First-principles data

formula & space group & system & theory & remark & result & observed \\
\hline
β-Ga2O3 & - & F on the O site next to Be on the Ga site & r2SCAN & - & lowest total energy found for defects 3.3 Å apart minus that of the nearest pair in the 0 charge state 0.74 eV; lowest total energy found for defects 3.55 Å apart minus that of the nearest pair in the 0 charge state 0.78 eV; lowest total energy found for defects 4.29 Å apart minus that of the nearest pair in the 0 charge state 0.70 eV; lowest total energy found for defects 4.49 Å apart minus that of the nearest pair in the 0 charge state 0.82 eV & - \\
LiVF4 & P2_1/c, #14 & - & r2SCAN & the magnetic order is undecided & site magnetic moment (max.) 1.51 μ_B; magnetisation μ_0M 0.36 T; min(E_non-FM) − E_FM 0.0 meV per magnetic atom & - \\
Si-La-O glass (cation ratio Si:La = 90:10) & - & - & r²SCAN+rVV10 & a learned potential made the glass; the cells have voids; this method failed its lab check; its conductivities tend to be low & Allen–Feldman (AF) thermal conductivity at T = 300 K 0.850 W m-1 K-1; thermal diffusivity κ/(ρc) at 300 K 0.496 mm²/s & - \\
USb2 & P4/nmm, #129 & neutral Sb self-interstitial, 24-site supercell & PBEsol & doubtful: the cell, or its vacuum, may be too small for this result & largest host-atom relaxation distance 1.421 Å & - \\
CaNiP2O7 & P-1, #2 & temperature: 300 K & r²SCAN+U & - & frequency below which phonons contribute 50% of κ_L in 100 nm grains 83 1/cm; frequency below which phonons contribute 90% of κ_L in 100 nm grains 243 1/cm & - \\
RbURuO6 & Imma, #74 & - & r2SCAN & - & magnitude of the Ru spin magnetic moment with spin-orbit coupling 1.28 μ_B & - \\
NbO2 & C2/m & holes & r²SCAN with spin–orbit coupling & The undoped crystal's own electrons and holes change the coefficient by 10 μV/K or more up to 10²¹ per cm³ at 300 K, up to 10²¹ at 600 K and up to 10²¹ at 900 K, and the second set's often at heavier doping and lower temperature too. Those values, of which some even have their sign reversed, hang on the overlap, and on giving electrons and holes the same relaxation time. r2SCAN can close a real gap. HSE06 gives these bands a gap of 0.33 eV & thermopower at 600 K for a doping level of 1e+18 cm⁻³ -27 uV/K; thermopower at 600 K for a doping level of 1e+19 cm⁻³ -26 uV/K; thermopower at 600 K for a doping level of 1e+20 cm⁻³ -15 uV/K; thermopower at 600 K for a doping level of 1e+21 cm⁻³ 63 uV/K & - \\
PtS(110) (P4_2/mmc) on a BiVO4(110) (C2/c) substrate, lattice match 3 & - & - & r²SCAN+rVV10 & - & interface separation energy 0.745 J m⁻²; shortest distance across the interface 2.04 Å; dipole potential step across the interface 1.82 eV & - \\
La5Ru2Pd & I4/mcm, #140 & - & r2SCAN & - & average net Bader charge per La atom 1.01 e; average net Bader charge per Ru atom -1.66 e; average net Bader charge per Pd atom -1.74 e & - \\
thortveitite-type Ca2As2O7(110) slab & - & t_film = 5.5 Å & r2SCAN & doubtful: the cells may differ in a second way, such as a distortion that only some of them made, so their differences needn't come from the stated change & surface electron affinity (EA) 2.65 eV & - \\
FrAgF5 & Immm, #71 & - & r2SCAN & - & splitting between the top valence band and the next same-spin band 0.75 eV & - \\
Zn2Ga7Al2 & C2/m, #12 & - & r2SCAN & - & ε_2 at 3 eV excluding the intraband (Drude) term 8.6; ε_2 at 5 eV excluding the intraband (Drude) term 1.8 & - \\
Li4Ca2MgSi2N6 & C2/m, #12 & missing N atom, Wyckoff 8j, x = 0.18, y = 0.14, z = 0.25 & DD-RSH-CAM & further charges may be stable & trap level E_t − E_v (0/-) 4.50 eV; trap depth E_c − E_t (0/-) 1.04 eV; trap level E_t − E_v (-/3-) 4.62 eV; trap depth E_c − E_t (-/3-) 0.93 eV & - \\
wurtzite AlN & P63mc & S on N's site & HSE06 & shallow levels aren't counted & maximum stable defect charge q 1 e; most negative thermodynamically stable charge state 0 e & - \\
Nb4AlC3(0001) (P6_3/mmc)/MgSiN2(010) (Pna2_1) Schottky contact & - & - & r²SCAN+rVV10 with HSE06 band edges & this method failed a lab check: a barrier's change between two metals on one substrate & Schottky barrier height for electrons 2.49 eV; Schottky barrier height for holes 3.10 eV & - \\
Ba4Mn3O10 & Cmce & - & r²SCAN+U & - & Ba phonon band center 106 1/cm; Mn phonon band center 335 1/cm; O phonon band center 402 1/cm & - \\
C15H18N4 & P-1, #2 & - & r²SCAN+rVV10 & - & energy above hull (E_hull) 159 meV per atom; crystal binding energy relative to isolated atoms 4.83 eV per atom; ρ_calc 1.33 g/cm³ & - \\
Cs2LiAlH6 & P-3m1, #164 & - & r2SCAN & - & shear modulus G 13.4 GPa; tensile modulus 32.7 GPa; ν 0.22; ρ_calc 3.13 g/cm³; bulk modulus of elasticity 19.5 GPa; A^U 1.3 & - \\
CuNi2AsO6 & P1, #1 & - & r²SCAN+U & - & 3d-projected electron count per Cu site in the occupied bands 9.2; VBM-referenced center of mass of the occupied Cu 3d partial DOS -3.63 eV; 3d-projected electron count per Ni site in the occupied bands 8.1; VBM-referenced center of mass of the occupied Ni 3d partial DOS -3.12 eV; 4s-projected electron count per As site in the occupied bands 0.7; VBM-referenced center of mass of the occupied As 4s partial DOS -9.93 eV & - \\
ullmannite-type IrSbSe & P213 & self-trapped hole & r2SCAN & no self-trapped carrier was found & E_ST 0.00 eV & - \\
Y(CN2)F & P2_1/m, #11 & missing F atom & HSE06 & - & trap level E_t − E_v (+/0) 3.91 eV; trap depth E_c − E_t (+/0) 0.65 eV; trap level E_t − E_v (0/-) 4.10 eV; trap depth E_c − E_t (0/-) 0.46 eV & - \\
ferroelectric orthorhombic ZrO2 & - & - & HSE06 & - & volume 11.3 Å3/atom & volume 11.28 Å³/atom (diffraction) \\
YSc3Hf2N6 & C2/m, #12 & - & r2SCAN & - & average QTAIM atomic volume of Y 11.9 Å^3; average QTAIM atomic volume of Sc 9.0 Å^3; average QTAIM atomic volume of Hf 11.0 Å^3; average QTAIM atomic volume of N 13.7 Å^3 & - \\
Mo3Se4Te2 & Cm, #8 & at 4.5 GPa & vdW-DF2 & - & DOS within ~0.2 eV of E_F 0.596 states/eV per atom & - \\